Calculations on matlockite-type BiOI with a calculation of effective masses (r2SCAN on HSE06+D3's structure, without spin-orbit coupling) yield a direction-averaged hole mass of 0.84 m0, a m*_DOS,e of 0.62 m0, a lightest principal electron mass of 0.22 m0, a heaviest principal electron mass of 4.50 m0, a splitting between the lowest and next conduction bands at the conduction band minimum of 0.67 eV and a density of states effective mass of holes m_dh of 4.10 m0.
Calculations on TlF (space group P4/nmm) with r2SCAN+rVV10 yield an ε_s of 26.1.
With phonons alone in r2SCAN, at 300 K, we obtain for PdAu (space group P-6m2) an electronic mean free path ℓ at T = 300 K calculated with r²SCAN of 22.0 nm.
Calculations on Al_Si (site 2 of 3) in 6H-SiC (space group P6_3mc) (1 in 24) with DFT-PBE yield an energy of substitution of 1.63 eV.
Calculations on VNi2Rh (space group I4/mmm) with DFT-r2SCAN yield a mean atomic volume of 11.8 Å³/atom.
With DFT (LDA), we obtain for HfZrNi2Sn2 (space group P-4m2) a mean atomic volume of 18.0 Å³/atom.
With PET-OMAD-S (machine-learned potential), we obtain for delafossite CuGaO2 (space group R-3m) (at 5 GPa) a mean atomic volume of 10.6 Å³/atom. Experimentally, CuGaO2 (R-3m) at ambient pressure has a volume of 11.32 Å³/atom (diffraction).
With r2SCAN+U, we obtain for Fe3ScO6 (space group P-1) a calculated direct band gap of 2.73 eV.
Calculations on a two-dimensional (2D) nanosheet of Al2GeI2 (two layers, turned 180°, I over I) with r2SCAN+D3(BJ) yield a DOS within ~0.2 eV of E_F of 0.186 states/eV per atom.
With r2SCAN+rVV10, we obtain for Cs2O (space group Pnnm) a ρ of 5.00 g/cc, a ΔE vs. competing phases of 54 meV/atom and a cohesive energy per atom of 2.61 eV per atom. As measured, Cs2O (R-3m) has a density of 4.65 g/cm³ and a cohesive energy of 2.58 eV per atom (heats of formation).
Calculations on LiLa5S8 (space group I-4) with DFT-HSE06 yield a calculated direct band gap of 2.77 eV.
Calculations on BaPb2S3 (space group I4/mmm) with G0W0 with spin-orbit coupling yield a calculated band-gap energy of 1.45 eV.
Calculations on HfSiSe (space group P4/nmm) with r2SCAN+rVV10, from the optical spectrum yield an ω_p,intra of 2.31 eV.
Calculations on HfNiGe (space group F-43m) with PBEsol+SOC yield a m_h* (harmonic average over directions) of 0.548 m0.
With DFT-PBEsol, we obtain for Ru3Rh3Ge8 (space group C2) a ρ of 9.11 g/cc and a total density of states (TDOS) at E_F of 0.44 per eV per atom.
Calculations on Na5LiO2Se (space group P4/mmm) with DFT-r2SCAN yield a calculated band-gap energy of 1.73 eV.
Calculations on θ-CuAl2 (space group I4/mcm) with DFT-r2SCAN yield a formation energy of -0.16 eV per atom. Measurements on it find a formation enthalpy of -40.2 kJ/mol (θ).
With DFT-PBE, we obtain for LaPt2Si2 (space group I4/mmm) a net magnetic moment μ of 0.00 μ_B/atom.
Calculations on LiPdCuAu (space group P4/nmm) with DFT-r2SCAN yield a ρ of 11.30 g/cc, a cohesive energy per atom of 3.54 eV per atom and a total density of states (TDOS) at E_F of 0.24 per eV per atom.
Calculations on NaEuGaF6 (space group P3) with r2SCAN+rVV10 yield a calculated direct band gap of 0.27 eV.
With VASP (PBEsol with hybrid band edges), we obtain for ZnSe–40% ZnTe solid solution with 10^17 cm⁻³ As doping, grown at 800 °C (anion share 0) a log₁₀(p/cm⁻³) of 14.18, a base-10 logarithm of the equilibrium solubility in cm⁻³ of 18.63 and a supersaturation Δμ of -0.529 eV.
Calculations on In2AlAs2Sb (space group I-4m2) with MACE-MPA-0 (machine-learned potential) yield an elastic stiffness coefficient c44 of 32.36 GPa, a Poisson's ratio (Voigt–Reuss–Hill average) of 0.314, a Vickers hardness predicted by an empirical model of 3.415 GPa, a longitudinal wave speed c_L in a polycrystal of 4.089 km/s, a transverse elastic wave velocity in the polycrystal of 2.129 km/s and a θ_D from elastic constants of 230.1 K.
Calculations on K2PdI3Br3 (space group R3m) with DFT-r2SCAN yield a net magnetic moment μ of 0.00 μ_B/atom.
With DFT-r2SCAN, we obtain for TiRhAl2 (space group P4/mmm) a lowest zone-center optical phonon frequency (negative if imaginary) of 152.3 cm^-1, a 300 K lattice-scattering resistivity in the basal plane of 20.17 μΩ-cm, a phonon contribution to the c-axis resistivity at 300 K of 31.76 μΩ-cm, a λ_ep of 0.502 and an average distance an electron travels between collisions at 300 K of 5.704 nm.
Calculations on CsBrF (space group P4/mmm) with DFT-r2SCAN yield a minimum principal-axis plasma energy ħω_p,min of 0.12 eV, a solar absorptance of a flat surface of 64 %, a plasmonic quality factor −ε_1/ε_2 at 1550 nm of 6.83, a reflectance at 1550 nm of 36 % and a reflectance difference between polarizations at 1550 nm of 91 points.
Calculations on cubic Laves phase SmRh2 with DFT-PBE (remark: 4f moments left out) yield a net magnetic moment μ of 0.00 μ_B/atom. In experiments on it, the saturation moment per atom is 0.11 μB (polycrystal, 2 K, vibrating sample magnetometry at 5 T).
Calculations on TlTe (space group P6_3/mmc) with r2SCAN+rVV10 yield a formation energy of -0.21 eV per atom. As measured, TlTe (I4/mcm) has a formation enthalpy of -45 kJ/mol (at 298 K, by electromotive force measurements).
With DFT-PBEsol, we obtain for Ba2NH (space group R-3m) (+1% biaxial strain in the (0001) plane) a bulk elastic modulus of 35 GPa.
With DFT-PBE, we obtain for the (110) surface of PdPt2Ni (space group Pmmm) (8.9 Å film) a WF of 5.37 eV.
With PBEsol on HSE06 bands + spin-orbit coupling, we obtain for Al2PAs (space group P3m1) an in-plane (ab) hole mobility at 300 K of 312.6 cm²/Vs, a μ_h,c (300 K) of 87.23 cm²/Vs, a hole mobility at 300 K averaged over directions in the strained plane of 312.6 cm²/Vs and a hole mobility μ_h normal to the plane of strain at 300 K of 87.23 cm²/Vs.
Calculations on In4Ga2Sb3As3 (space group P-4m2) (1 + 1 superlattice) with PET-OMat-S (machine-learned potential) yield a formation energy of -0.16 eV per atom.
Calculations on bcc V with DFT-PBE yield an elastic stiffness coefficient c44 of 20.03 GPa, a Poisson's ratio (Voigt–Reuss–Hill average) of 0.414, a longitudinal wave speed c_L in a polycrystal of 5.987 km/s, a transverse elastic wave velocity in the polycrystal of 2.297 km/s and a θ_D from elastic constants of 326.0 K. In the lab, it shows a C44 of 43 GPa (bcc), a Poisson's ratio of 0.365 (isotropic mean value), a longitudinal speed of sound of 6023 m/s (293 K), a transverse speed of sound of 2.806 km/s (298 K, quasi-isotropic) and a Debye temperature of 380 K (low-temperature value).